{"compound": "X1-Lu2SiO5", "system": "Y on the Lu site (Y_Lu) (site 2 of 2), 1 out of 8", "method": "DFT-HSE06", "calculated max. energy gap near EF [eV]": 6.303, "calculated highest occupied to lowest unoccupied eigenvalue gap [eV]": 6.303, "expt.": "undoped Lu2SiO5 (C2/c): optical gap = 6.6 eV (8 K)"}
{"compound": "K4HfTe4", "space_group": "P42/nmc", "method": "r2SCAN+rVV10", "mean Bader effective charge QB of K [e]": 0.80, "mean Bader effective charge QB of Hf [e]": 1.71, "mean Bader effective charge QB of Te [e]": -1.23}
{"compound": "monoclinic BaAg2PdF6", "space_group": "C2/m, No. 12", "system": "F vacancy defect (v_F), at (0.25, 0.25, 0) on a 4e lattice site", "method": "DFT-HSE06", "(+/0) thermodynamic transition level above the valence band edge [eV]": 2.42, "(+/0) thermodynamic transition level below the conduction band edge [eV]": 0.87}
{"compound": "trigonal Ce2N2Se", "space_group": "P-3m1, No. 164", "method": "DFT-HSE06", "calculated min. direct gap [eV]": 1.90, "calculated band gap including spin-orbit coupling [eV]": 1.87}
{"compound": "I-42d SiO2(100) on Pnma Sr3GeO(100)", "method": "r2SCAN+rVV10", "minimum interfacial distance [Å]": 2.35}
{"compound": "tetragonal MgBeSi2P4", "space_group": "I-4, No. 82", "system": "compare: mixture", "method": "DFT (LDA)", "V_LDA [Å³ per atom]": 18.17, "LDA-calculated formation enthalpy ΔHf at 0 K [eV atom⁻¹]": -0.361}
{"compound": "orthorhombic V2Mo5Cr", "space_group": "Pbam, No. 55", "method": "DFT-r2SCAN", "nearest-neighbour bond length d(Mo–Cr) [Å]": 2.63, "nearest-neighbour bond length d(V–Mo) [Å]": 2.65}
{"compound": "trigonal BaCa2Bi2", "space_group": "P-3m1, No. 164", "method": "WC", "remark": "doubtful", "average electron effective mass [mₑ]": 0.49}
{"compound": "rhombohedral PtNi2Sn4", "space_group": "R-3m, No. 166", "system": "(0001) facet, t_film = 8.9 Å", "method": "DFT-r2SCAN", "average nearest-neighbor distance [Å]": 2.602, "film thickness (nucleus to nucleus) [Å]": 6.938, "shortest interatomic distance [Å]": 2.555}
{"compound": "monolayer MoSe2 on ZrTe2", "method": "r2SCAN+rVV10", "unrelaxed work of separation W_sep [J m⁻²]": 0.268, "vertical distance between the monolayer and the surface [Å]": 3.571, "work function Φ of the contact [eV]": 5.041, "VL shift on addition of the two-dimensional layer [eV]": -0.062}
{"compound": "Ba2CuZn7", "space_group": "P-4m2", "method": "DFT-r2SCAN", "ε1 at 633 nm": -11, "imaginary part of the dielectric function at 633 nm": 16}
{"compound": "trigonal KCaCrBr6", "space_group": "P-31c, No. 163", "method": "r2SCAN+U+rVV10 shifted to the HSE06 gap", "long-wavelength index of refraction": 1.83, "ε∞": 3.35, "n(589 nm)": 1.90, "optical anisotropy Δn in the long-wavelength limit": 0.020, "refractive-index anisotropy at 589 nm": 0.023, "Abbe's number": 16}